| crystal | space group | case | theory | remark | result | measured |
|---|---|---|---|---|---|---|
| MgPt2In | - | (100) film, about 8 Å thick ({110} on the underlying tetragonal axes), with Sn for the outermost In | MS-PBEl | doubtful | electronic DOS in a window of about ±0.2 eV centered on the Fermi energy 0.348 states/eV per atom | - |
| C11H18N8O3 | No. 31 | - | r2SCAN+rVV10 | - | mh* along a 12 mₑ; hole effective mass along the c axis 14 mₑ | - |
| Lu6WO12 | R-3 | - | DFT (r2SCAN) | - | hole effective mass in the Fröhlich model 4.4 mₑ; Fröhlich effective mass for electrons 6.7 mₑ | - |
| SiO2/Si(110):Ga_Si, interface site, abrupt model | - | 1.59×10¹⁴ per cm² | DFT (r2SCAN) | an idealized interface; this method failed its lab check | interface segregation energy E_seg with respect to bulk Si -0.06 eV | - |
| K4Na2Si6O15 | C2/c | (10-1) surface, ending in Na over O | DFT (r2SCAN) | - | surface energy 0.65 J m⁻² | - |
| K2NaBAs2 | C2/m | - | hybrid DFT (HSE06) | - | calculated smallest direct gap 2.24 eV; calculated band gap including spin-orbit coupling 2.12 eV | - |
| ScAgTe2 | No. 113 | - | DFT (r2SCAN) | - | lowest ω_opt(Γ) (< 0 if imaginary) 41.58 1/cm | - |
| EuFCl | No. 129 | -1% uniaxial strain along [001] | DFT (r2SCAN) | - | cell volume per atom 19.2 A^3/atom | - |
| FeSi-type CoSi | - | - | RPBE | - | ΔHf -0.55 eV per atom | formation enthalpy -24 kcal/mol (FeSi type) |
| K2ZrO3 | No. 62 | - | DFT (r2SCAN) | - | distance between the nearest zirconium and oxygen atoms 1.91 Å; distance between the nearest potassium and oxygen atoms 2.66 Å | - |
| Ti3CuC | No. 221 | - | DFT (r2SCAN) | - | DOS at the Fermi level 0.44 per eV per atom | - |
| hafnon (HfSiO4) | - | Mo(Si), in the growth that favours it most | r2SCAN with HSE06 band edges | - | defect formation energy at mid-gap 2.60 eV | - |
| Nb4NiGe | No. 97 | - | DFT (r2SCAN) | - | magnetization M 0.00 μB per atom | - |
| MgGeN2 | No. 122 | -3.6% biaxial strain in the (110) plane | M06-SX | - | calculated bandgap 4.68 eV | MgGeN2 (Pna21): band gap 4.28 eV (film, optical transmittance) |
| Ca2Cu5CoO8 | No. 115 | - | r2SCAN+U | - | cell volume per atom 10.8 A^3/atom | - |
| CaYPd2 | No. 123 | - | DFT (r2SCAN) | - | volume-specific absorption cross-section σ_abs/V of a small sphere in H₂O (400–700 nm) 36 μm²/μm³; volume-specific absorption cross-section σ_abs/V of a small sphere in H₂O (700–1350 nm) 5.1 μm²/μm³ | - |